Simulation summary

BaAl2Zr2O8 in P-3
functional: GW (G₀W₀@PBEsol)
calculated direct band gap: 6.289 eV

Li4BaBi2 in R-3m, (10-10) surface, 5.6 Å film
functional: DFT-HSE06
remark: doubtful: the cells may differ in a second way, such as a distortion that only some of them made, so their differences needn't come from the stated change
calculated direct band gap: 0.938 eV

Sn3Zr2SSe9 in P3m1, +1.5% uniaxial strain along [11-20]
functional: HSE06+D3
calculated direct band gap: 1.619 eV
E_strained − E_unstrained: 1.813 meV per atom
axial stress under uniaxial loading (tensile positive): 1.498 GPa

BaCu2SiSe2Te2 in C2
functional: DFT-HSE06
calculated direct band gap: 2.140 eV

Ga2TeSe in Ima2, +1.5% biaxial strain in the (001) plane
functional: evGW0@r2SCAN
calculated direct band gap: 0.707 eV
experimental value: GaTe0.5Se0.5 (alloy, monoclinic, C2/m): band gap = 1.8 eV (nanostructure, photoluminescence)

BeZnSe2 in P-4m2, +2% uniaxial strain along [001]
functional: WC
calculated direct band gap: 2.159 eV

FrNa2AsS4 in I-42m, +0.75% biaxial strain in the (100) plane
functional: DFT-r2SCAN
calculated direct band gap: 2.516 eV

Pb3MoO6 in C2/m, -2% biaxial strain in the (001) plane
functional: DFT-HSE06
calculated direct band gap: 2.034 eV
50th-percentile optical transition energy: 6.014 eV
E_strained − E_unstrained: 5.894 meV per atom
mean biaxial stress (tension positive): -2.941 GPa

BaTiWO6 in P312
functional: DFT-HSE06
calculated direct band gap: 4.794 eV
hole effective mass mh* harmonically averaged over directions: 1.034 mₑ
isotropic shear modulus μ (Hill approximation): 39.16 GPa
Young's modulus E in the Hill approximation: 103.8 GPa
stiffness matrix element C11: 222.0 GPa
stiffness matrix element C12: 115.8 GPa

Ti3N4 in R-3m
functional: HISS
calculated direct band gap: 0.971 eV

Cs2KCo3Se6 in C2/m, -1.2% biaxial strain in the (100) plane
functional: DFT-HSE06
calculated direct band gap: 1.759 eV
E_strained − E_unstrained: 2.058 meV per atom
mean biaxial stress (tension positive): -1.214 GPa

GaAl2NP2 in Imm2, at 4.5 GPa
functional: r2SCAN0
calculated direct band gap: 2.226 eV

KAlSe2 in I-42d, at 2 GPa
functional: GLLB-SC
calculated direct band gap: 5.083 eV

KLiCu2Br4 in I222
functional: DFT-HSE06
calculated direct band gap: 4.309 eV

BeTlSbCl6 in P3
functional: DFT-HSE06
calculated direct band gap: 4.780 eV
hole effective mass mh* harmonically averaged over directions: 2.130 mₑ

Hf2ZrTiO8 in I-42m
functional: HISS
calculated direct band gap: 6.138 eV